With PBEsol, we obtain for Co7Al2 in P-3m1 a C33 of 395.9 GPa, a C44 of 70.81 GPa, a maximum local spin moment of 1.664 μ_B, a Poisson's ratio (Voigt–Reuss–Hill average) of 0.346, a longitudinal sound speed in the polycrystalline material of 6.188 km s⁻¹ and a transverse wave speed c$_T$ in a polycrystalline solid of 2.999 km s⁻¹. With HSE06 with r²SCAN's spin-orbit shift, we obtain for a vertical Mo$_{0.75}$W$_{0.25}$Se$_2$/SnS heterostructure of monolayers a theoretical bandgap of the bottom layer of 2.126 eV and a theoretical bandgap of the top layer of 1.776 eV. Calculations on wilkmanite (Ni$_3$Se$_4$) with r2SCAN yield a V/N of 17.0 Å^3/atom. In experiments on it, the volume is 16.79 Å³/atom (diffraction). Calculations on C$_8$H$_9$CuN$_5$O$_3$S in P$\bar{1}$ with r²SCAN+rVV10 yield an average electron effective mass of 24.00 mₑ. With r2SCAN, we obtain for NbVIr6 in P-6m2 an absorptive part of the interband relative permittivity at 3 eV of 34 and an absorptive part of the interband relative permittivity at 5 eV of 13. With r2SCAN, we obtain for SrIn5Ga in P4/mmm an average Sr Bader charge of 1.28 e, an average In Bader charge of -0.19 e and an average Ga Bader charge of -0.31 e. With r²SCAN+rVV10, we obtain for MgPuCl$_6$ in C2/m a m(Pu) of 3.85 μ_B. Calculations on YbAl$_2$Si$_2$ in P$\bar{3}$m1 with r2SCAN yield a shear modulus G of 47.2 GPa, a Young's modulus (Y) of 116 GPa, a negative ratio of transverse to axial strain of 0.23, a density of 4.68 g/cm^3, a bulk modulus B of 68.9 GPa and a universal anisotropy factor A$_U$ of 0.25. With r2SCAN, we obtain for Li$_6$Sn$_2$O$_7$ in P$\bar{1}$ a V/N of 10.2 Å^3/atom. With r²SCAN+rVV10, we obtain for Fr$_2$EuCl$_4$ in I4/mmm an energy separation between the spin-up and spin-down valence band maxima of 4.56 eV and an energy separation between the spin-up and spin-down conduction band minima of 0.05 eV. With r2SCAN, we obtain for Y$_2$Zr$_2$O$_7$ in C2/m a bulk-to-shear modulus ratio of 4.57, a P-wave velocity V$_P$ of 5.60 km s⁻¹, a transverse sound velocity of 2.30 km s⁻¹, a v$_m$ of 2.61 km s⁻¹, a T$_D$ of 306 K and a minimum lattice contribution to the thermal conductivity of 0.88 W/(m·K). With r²SCAN+rVV10, we obtain for Ho$_6$CoBi$_2$ in P$\bar{6}$2m an average Ho Bader charge of 1.07 e, an average Co Bader charge of -2.59 e and an average Bi Bader charge of -1.92 e. With r2SCAN, we obtain for SrMgAl in Imma an Al 3p electron count per atom (filled states) of 3.1 and an Al 3p-band center vs. E$_F$ (occupied states) of -1.83 eV. With LDA, we obtain for KRb3Tl2I6 in C2, monoclinic a V/N of 42.3 Å^3/atom. Calculations on CH4I in Ama2 with HSE06 yield a theoretical band gap with SOC of 0.00 eV. With r²SCAN+rVV10, we obtain for Ba$_2$GeTe$_2$Se$_2$ in P2$_1$/m a formation enthalpy of -1.38 eV atom⁻¹. Calculations on VMo$_2$Cr in F$\bar{4}$3m with r2SCAN yield a C$_{abs}$/V of a small sphere in water (400–700 nm) of 8.0 μm²/μm³ and a C$_{abs}$/V of a small sphere in water (700–1350 nm) of 3.6 μm²/μm³. Calculations on Rh$_7$SnBi$_2$Te$_2$ in C2/m with r2SCAN yield a density of electronic states at ε$_F$ of 0.55 per eV per atom. With r²SCAN+rVV10 with HSE06 band edges, we obtain for the Ba$_3$SnO(100)/AlInN$_2$(010) [wurtzite (10-10)] interface (remark: this method failed a lab check: a barrier's change between two metals on one substrate) an n-type Schottky barrier of 1.59 eV and a p-type Schottky barrier of 0.93 eV. With LDA, we obtain for Mg2PbHg4S7 in R3m a theoretical band gap of 0.35 eV. With r2SCAN, we obtain for γ-Zn$_3$(PO$_4$)$_2$ a dimensionless Fröhlich coupling strength for electrons of 3.09, an E$_b$ (electron polaron) of 154 meV, an e⁻ polaron eff. mass of 0.85 mₑ, a hole Fröhlich parameter α$_h$ of 7.31 and an average LO phonon energy of 48 meV. With r²SCAN+rVV10 with HSE06 band edges, we obtain for the Rh$_2$P(111)/HfSe$_2$(0001) interface (remark: this method failed a lab check: a barrier's change between two metals on one substrate) an n-type Schottky barrier of 0.165 eV and a p-type Schottky barrier of 0.834 eV. Calculations on Pd$_2$CdIn$_2$ in P$\bar{3}$m1 with r2SCAN yield a formation enthalpy of -0.50 eV atom⁻¹. With r2SCAN, we obtain for RhPt$_3$Ge$_2$ in Pmc2$_1$ a C$_{abs}$/V of a small sphere in water (400–700 nm) of 13 μm²/μm³ and a C$_{abs}$/V of a small sphere in water (700–1350 nm) of 4.4 μm²/μm³.